YScIn2N4 (#166), uniaxially strained by +0.8% along [0001] / PBEsol / volume: 12.6 Å³/atom
TiTaGe (#139) / r2SCAN / volume: 17.1 Å³/atom
Pd4Cu (I4/mmm) / r²SCAN+SOC / volume: 14.3 Å³/atom
orthorhombic SnSe (#62) / r²SCANh / volume: 28.4 Å³/atom; vs measured: SnSe (Fm-3m): volume 27.27 Å³/atom (diffraction)
La3Au (#123) / r²SCAN+D4 / volume: 31.0 Å³/atom
FeNbF6 (Fm-3m), at 3 GPa / r2SCAN / volume: 15.5 Å³/atom; vs measured: FeNbF6 (R-3) at ambient pressure: volume 14.85 Å³/atom (diffraction)
ordered Sn0.5Ge1.5C (#156), -1.6% isotropic strain within the (0001) plane / PBEsol / volume: 16.4 Å³/atom
CuAlTe2 (#6), at p = 0.5 GPa / r²SCAN+D3(BJ) / volume: 25.6 Å³/atom
CsCo2P2 (#139), uniaxially strained by +0.8% along [001] / PET-OMat-S (machine-learned potential) / volume: 20.3 Å³/atom
Ca6Pt5Au (Immm) / r2SCAN / volume: 21.2 Å³/atom
Cs3VO2S2 (#44) / r2SCAN / volume: 31.9 Å³/atom
HgPbS2 (#115), at p = 1.5 GPa / rVV10 / volume: 30.7 Å³/atom
Ta2NiIrP2 (#31), superlattice, 2/2 stacking / r2SCAN / volume: 13.7 Å³/atom
SbNTe (#14) / HSE06+D3(BJ) / volume: 32.4 Å³/atom
TiPt2S3Se3 (#8), -2.25% isotropic strain within the (001) plane / PET-OMAD-S+D3(BJ) (machine-learned potential) / volume: 17.9 Å³/atom
W2Ga3 (P-1) / PBEsol (remark: doubtful: it relaxed to a cell whose proportions differ from the given one's by over 8%) / volume: 15.1 Å³/atom